Calculated properties

GGA-PBE gives ordered Na₀.₇₅Li₀.₂₅Cl (P-43m, cubic) an ε(0) of 4.1.
r2SCAN meta-GGA gives PbHg(SCN)₄ (I222, orthorhombic) an ε(0) of 13.9.
GGA-PBEsol gives ordered AlP₀.₅As₀.₅ (Pmn2₁, orthorhombic) an ε(0) of 11.1.
GGA-PBE gives ordered Mg₀.₅Cd₀.₅Se (P3m1, trigonal) an ε(0) of 9.0.
GGA-PBEsol predicts that NaAgClBr (R3m, rhombohedral) ((0001) plane strained biaxially by +0.75%) has an ε(0) of 9.3.
r2SCAN meta-GGA predicts that NaMgF₃ (R3c, rhombohedral) has an ε(0) of 7.4.
GGA-PBEsol predicts that InGa₂ScN₄ (P3m1, trigonal) (-1% strain applied along the [0001] axis) (remark: doubtful) has an ε(0) of 12.2.
GGA-PBEsol predicts that alpha-quartz-type CO₂ (under 5 GPa pressure) has an ε(0) of 8.0. As measured, CO2 (Pa-3) at ambient pressure has a static permittivity of 2.12 (polycrystal, 96% dense, time-domain reflectometry).
r²SCAN+rVV10 gives NaOH·2H₂O (Amm2, orthorhombic) an ε(0) of 9.3.
GGA-PBEsol predicts that normal spinel Mg2SnO4 (Fd-3m) has an ε(0) of 9.7. In experiments on Mg2SnO4 (alloy, Fd-3m), the static permittivity is 7.6 (microwave cavity).
r2SCAN meta-GGA predicts that perovskite HoScO₃ has an ε(0) of 25.7. When HoScO3 (Pnma) is measured, the static permittivity is 32 (film, along b, microwave microscopy).
DFT-LDA gives BaCuSeF (P4/nmm, tetragonal) (remark: doubtful) an ε(0) of 12.8.
r²SCAN+rVV10 predicts that Li₂Si₇O₁₅ (Aem2, orthorhombic) has an ε(0) of 4.2.
r2SCAN meta-GGA gives TlCaBr₃ (Cmcm, orthorhombic) an ε(0) of 11.6.
DFT-LDA gives YInSc₂N₄ (Pmm2, orthorhombic) (remark: doubtful) an ε(0) of 59.1.
r2SCAN meta-GGA gives LiBeGe₂P (P3m1, trigonal) an ε(0) of 15.8.
r2SCAN meta-GGA predicts that Li2MgGeO4 (C2/m) has an ε(0) of 21.4.
GGA-PBEsol gives hexagonal ZnS (-1% strain applied along the [11-20] axis) an ε(0) of 8.8. Experiment gives unstrained ZnS (phase not stated) a static permittivity of 8.3 (bulk value).
r²SCAN+rVV10 gives LiScMg₂Si₂ (P-4m2, tetragonal) an ε(0) of 18.6.
r2SCAN meta-GGA gives Sn₃Si₂GeS₁₂ (P2, monoclinic) (under 2.5 GPa pressure) an ε(0) of 10.3.
DFT-LDA gives ZrGeO₄ (I-4m2, tetragonal) ((110) plane strained biaxially by +4.5%) an ε(0) of 12.6.
r2SCAN meta-GGA gives CsSmHf₂O₆ (Pmc2₁, orthorhombic) an ε(0) of 26.4.
r²SCAN+rVV10 gives Pb3ScF9 (R-3) an ε(0) of 23.6.
GGA-PBEsol gives corundum-type In2O3 (R-3c) (-1.6% biaxial strain in the (0001) plane) (remark: doubtful) an ε(0) of 12.2.